MgAlH5 (space group C2221) / HSE06 / calculated E_gap: 4.39 eV
CdAs2O6 (space group P-31m) / HSE06 / calculated E_gap: 4.20 eV
VPdAu (space group Pmmm), +1% uniaxial strain along [001] / LDA / calculated E_gap: 0.00 eV
BiLaO3 (space group R-3) / HSE06 / calculated E_gap: 4.09 eV
BaxCa1−xMoO4 (x = 0.1) (space group I41/a), random-alloy phase / HSE06 / calculated E_gap: 4.93 eV
Ge5Se5S (space group Cm) / HSE06 / calculated E_gap: 0.00 eV
In2AlPd9 (space group Immm) / r2SCAN-L / calculated E_gap: 0.00 eV
In3AlP3As (space group Cm) / HSE06 / calculated E_gap: 1.53 eV
Hf2ZrN (space group Cmmm), +2.4% uniaxial strain along [010], other dimensions held / r2SCAN+rVV10 / calculated E_gap: 0.00 eV
RuTeSe (space group P213) / HSE06 / calculated E_gap: 1.28 eV
Mn3ZnO6 (space group P21/c) / HSE06 / calculated E_gap: 2.47 eV
ThRhBi (space group F-43m) / HSE06 / calculated E_gap: 1.02 eV
Zn2Au3Cu3Ba8 (space group Fmm2), ordering with Fmm2 symmetry, 100% of pairs unlike / SG4 / calculated E_gap: 0.00 eV
Y2CuAuSi2 (space group P-6m2) / HSE06 / calculated E_gap: 0.00 eV
La3PSeS (space group C2) / HSEsol / calculated E_gap: 0.00 eV
In8Al2As8BiSb (space group Pm) / HSE06 / calculated E_gap: 0.16 eV
Cs2MgPb (space group Cmcm) / B3LYP / calculated E_gap: 0.84 eV
PtNi3Ge2 (space group P4mm) / HISS / calculated E_gap: 0.00 eV
SrGe3 (space group I4/mmm) / r²SCAN / calculated E_gap: 0.00 eV; vs experiment: band gap 0 eV (a metal, no gap)
pentafluorophenylsilver (space group Cmcm) / GW (G0W0@r2SCAN) / calculated E_gap: 4.82 eV
MoTaCa2O6 (space group P21/c) / HSE06 / calculated E_gap: 2.35 eV
V2BiYO8 (space group I-4m2) / HSE06 / calculated E_gap: 4.02 eV; vs experiment: Bi0.5Y0.5VO4 (alloy, I41/amd): band gap 2.7 eV (diffuse reflectance onset)
Ru2CoSc3 (space group Cmmm) / r²SCAN / calculated E_gap: 0.00 eV
Ni2Zr2Ge (space group P4/mbm) / r²SCAN / calculated E_gap: 0.00 eV
Ru2GeSi (110) (space group Fm-3m), 8.4 Å thick / HSE06 / calculated E_gap: 0.00 eV; vs experiment: bulk RuSi0.5Ge0.5 (alloy, P213): band gap 0.2 eV (electrical transport)
indium oxyfluoride (space group Pmmn) / r2SCAN+rVV10 / calculated E_gap: 2.09 eV
Ni3Au2CoSi6 (space group P4mm) / M06-SX / calculated E_gap: 0.00 eV
Ce5Nb2O12 (space group C2/m) / r²SCAN / calculated E_gap: 0.00 eV
zinc germanium nitride (space group R3m) / rVV10 / calculated E_gap: 0.00 eV; vs experiment: ZnGeN2 (beta-NaFeO2-type orthorhombic, Pna21): band gap 3.4 eV (powder, UV-vis diffuse reflectance)
Ge(SeO3)2 (space group P21/c) / HSE06 / calculated E_gap: 5.93 eV; vs experiment: band gap 5.27 eV (powder, optical diffuse reflectance)
strontium manganate(VI) (space group P21/c) / HSE06 / calculated E_gap: 1.75 eV
HfTiRuRh (space group F-43m) / r²SCAN / calculated E_gap: 0.00 eV